Calculated properties

1. B18H16S2 (P2_1/c, No. 14): HSE06 calculated direct gap E_g^dir 5.08 eV, calculated band gap including spin-orbit coupling 5.07 eV
2. strontium tantalum oxynitride (Cc, No. 9): HSE06 calculated direct gap E_g^dir 2.33 eV, calculated band gap including spin-orbit coupling 2.27 eV, calculated minimum direct band gap with spin-orbit coupling 2.27 eV; vs lab value: SrTaO2N (I4/mcm): optical gap 2.1 eV (powder, diffuse reflectance onset); SrTaO2N (tetragonal perovskite, I4/mcm): band gap 2.1 eV (powder, diffuse reflectance)
3. AgInLa2Se5 (Pnma, No. 62): r2SCAN+rVV10 shifted to the HSE06 gap RI (long-wavelength limit) 3.00, ε_∞ 8.99, n(589 nm) 3.40, Δn (long-wavelength limit) 0.066, birefringence at a wavelength of 589 nm 0.186, direct absorption edge (α = 1 μm⁻¹) 1.63 eV
4. O8Ta2Zr (F222, No. 22): HSE06 calculated direct gap E_g^dir 3.85 eV
5. Y3BiO6 (P1): r2SCAN+rVV10 energy above the convex hull of competing phases 31 meV per atom
6. a-Ge36Se36Te28: r2SCAN+rVV10 (remark: a learned potential made the glass) density 4.856 g/cc, Young's modulus of elasticity 22.432 GPa, average coordination number 2.747, bond length (mean) 2.506 angstrom, formation energy relative to the pure elements -0.092 eV per atom
7. Mg2SSe (P-4m2, No. 115): r2SCAN ε_∞ 4.01, ionic dielectric constant ε_ion 2.49, refractive index 2.00, refractive index anisotropy (Δn) 0.001, reflectivity below the band gap 0.111, electronic contribution to the polarizability 11.7 Å³ per formula unit
8. sodium zinc arsenate (I-4, No. 82): SevenNet-0 (machine-learned potential) lowest ω_opt(Γ) (< 0 if imaginary) 125.7 cm⁻¹
9. GaGeSb (R-3m, No. 166), (10-11) slab, film thickness 14.5 Å: PBEsol average DOS within approximately ±0.2 eV of the Fermi level 0.299 states/eV per atom
10. AuGeLaSr (F-43m, No. 216), (110) slab, film thickness 5.3 Å: WC valence band maximum below the vacuum level 2.4 eV
11. a-Zn0.4Sn0.23Al0.21In0.16O1.415: r2SCAN+rVV10 (remark: a learned potential made the glass) harmonic specific heat at 500 K 0.536 J g⁻¹ K⁻¹, harmonic specific heat at 600 K 0.554 J g⁻¹ K⁻¹
12. AuZr (P4/nmm, No. 129): PBEsol V/N 19 Å³ per atom
13. Li5Sn2 (R-3m, No. 166): r2SCAN L* value 68, redness (a*) -2, CIELAB b* -6, CIELAB chroma 6
14. FeIrMgO6 (P-31c, No. 163): r2SCAN+U 1D u_rms(Mg) at 0 K 0.050 angstrom, 1D u_rms(Fe) at 0 K 0.042 angstrom, 1D u_rms(Ir) at 0 K 0.025 angstrom, 1D u_rms(O) at 0 K 0.053 angstrom
15. Ge3Pt4SiY2 (P-4m2, No. 115): r2SCAN L* value 73, redness (a*) 2, CIELAB b* 9, CIELAB chroma 9
16. F6Fr2Ir (I4/mmm, No. 139): HSE06 calculated direct gap E_g^dir 2.17 eV
17. AgCuIrMg3Y3 (P-6, No. 174): r2SCAN Y-4d N(E_F) per eV per Y atom 1.49, Ir-5d N(E_F) per eV per Ir atom 0.34, Cu-3d N(E_F) per eV per Cu atom 0.10, Ag-4d N(E_F) per eV per Ag atom 0.053
18. Ag4Au3Pt2 (C2/m, No. 12): r2SCAN interband part of Im ε(ω) at a photon energy of 0.5 eV 77, interband part of Im ε(ω) at a photon energy of 0.75 eV 31, interband part of Im ε(ω) at a photon energy of 1 eV 19, interband part of Im ε(ω) at a photon energy of 1.25 eV 22, interband part of Im ε(ω) at a photon energy of 1.5 eV 20, interband part of Im ε(ω) at a photon energy of 2 eV 14
19. AlAu3 (Immm, No. 71): r2SCAN+rVV10 average DOS within approximately ±0.2 eV of the Fermi level 0.217 states/eV per atom, average v_F 10.31 10⁵ m/s
20. GePt6Y (P4/mmm, No. 123): r2SCAN interband part of Im ε(ω) at a photon energy of 0.5 eV 21, interband part of Im ε(ω) at a photon energy of 0.75 eV 25, interband part of Im ε(ω) at a photon energy of 1 eV 29, interband part of Im ε(ω) at a photon energy of 1.25 eV 31, interband part of Im ε(ω) at a photon energy of 1.5 eV 36, interband part of Im ε(ω) at a photon energy of 2 eV 27
21. CuAu6Al (I4/mmm): r2SCAN bare Drude plasma energy 7.12 eV, smallest eigenvalue of the unscreened plasma frequency tensor 6.07 eV, Q_LSP (−ε′/ε″) at 633 nm 2.3, opaque-surface solar absorptance α_sol 22 %, luminous transmittance of a 10 nm thick film 44 %, width of the photon-energy range with hyperbolic dispersion 0.00 eV
22. CMn6N2 (P-31m, No. 162), external pressure of 10 GPa: LDA (remark: doubtful: it relaxed to a cell whose proportions differ from the given one's by over 8%) magnetic moment 0.0 Bohr magnetons per atom
23. As2Rb2S6Zr (P-3, No. 147), calculated at 300 K: r2SCAN+rVV10 upper cut-off frequency enclosing 50% of the integrated spectral thermal conductivity κ(ω) for 100 nm grains 41 cm⁻¹, upper cut-off frequency enclosing 90% of the integrated spectral thermal conductivity κ(ω) for 100 nm grains 127 cm⁻¹
24. Ti4Co3IrP4 (P-43m): PBEsol median optical excitation energy 3.440 eV